- LaCu3Mn4O12 (CaCu3Mn4O12 type, Im-3, Z = 2): conventional cell volume (experimental) 392.5 Å³, or 9.81 Å³ per atom
- Bi2Pt (α, cubic, Pa-3, 12 atoms per cell, powder, X-ray diffraction): conventional cell volume (experimental) 298.5 Å³, or 24.87 Å³ per atom
- C16H12Cl2CoN8 (P-1, 39 atoms per cell, 295 K, diffraction): conventional cell volume (experimental) 456.1 Å³, or 11.70 Å³ per atom
- S (rhombohedral S6, R-3, 18 atoms per cell, hexagonal axes): conventional cell volume (experimental) 433.8 Å³, or 24.10 Å³ per atom
- Nb2SnC (MAX phase, P63/mmc, 8 atoms per cell): conventional cell volume (experimental) 125.5 Å³, or 15.68 Å³ per atom
- MgTe (wurtzite, P63mc, Z = 2): conventional cell volume (experimental) 129.7 Å³, or 32.42 Å³ per atom
- KSrCO3F (P-6m2, Z = 1): conventional cell volume (experimental) 112.5 Å³, or 16.07 Å³ per atom
- BaMnSb2 (I4/mmm, Z = 4, diffraction): conventional cell volume (experimental) 499.5 Å³, or 31.22 Å³ per atom
- Cu3Sn (Cmcm, Z = 20, 293 K, diffraction): conventional cell volume (experimental) 1142 Å³, or 14.27 Å³ per atom
- C9SBrNF5 (P21/c, Z = 4, 110 K, diffraction): conventional cell volume (experimental) 958.5 Å³, or 14.10 Å³ per atom
- ZnFe2O4 (spinel, Fd-3m, 56 atoms per cell, 298 K, minor phase in hexaferrite powder, X-ray diffraction): conventional cell volume (experimental) 599.8 Å³, or 10.71 Å³ per atom
- Ce3InN (Pm-3m, 5 atoms per cell, X-ray powder diffraction): conventional cell volume (experimental) 128.7 Å³, or 25.74 Å³ per atom
- HfN (rock-salt, Fm-3m, Z = 4): conventional cell volume (experimental) 92.65 Å³, or 11.58 Å³ per atom
- NiMnSb (C1_b, F-43m, 12 atoms per cell): conventional cell volume (experimental) 208.4 Å³, or 17.37 Å³ per atom
- NdCu4Au (F-43m, Z = 4, polycrystal, 295 K, powder X-ray diffraction): conventional cell volume (experimental) 372.6 Å³, or 15.53 Å³ per atom
- LuInAu2 (Fm-3m, Z = 4): conventional cell volume (experimental) 317.5 Å³, or 19.84 Å³ per atom
- K3HoV2O8 (P-3m1, Z = 1, single crystal, 293 K, single-crystal X-ray diffraction): conventional cell volume (experimental) 224.4 Å³, or 16.03 Å³ per atom
- Zn2BIr2 (Cmcm, Z = 12, diffraction): conventional cell volume (experimental) 764.1 Å³, or 12.73 Å³ per atom
- CuH3C6N4 (Pbca, 112 atoms per cell, 100 K, diffraction): conventional cell volume (experimental) 1542 Å³, or 13.77 Å³ per atom
- FeCr2S4 (spinel, Fd-3m, Z = 8): conventional cell volume (experimental) 991 Å³, or 17.70 Å³ per atom
- EuCl3 (hexagonal, P63/m, 8 atoms per cell): conventional cell volume (experimental) 194.3 Å³, or 24.28 Å³ per atom
- Nb3Sb (Pm-3n, Z = 2, 50 K): conventional cell volume (experimental) 145 Å³, or 18.13 Å³ per atom
- SiP2 (Pa-3, 12 atoms per cell, 298 K, diffraction): conventional cell volume (experimental) 185.9 Å³, or 15.49 Å³ per atom
- Zr6NiBi2 (P-62m, Z = 1, polycrystal, powder XRD): conventional cell volume (experimental) 197.4 Å³, or 21.93 Å³ per atom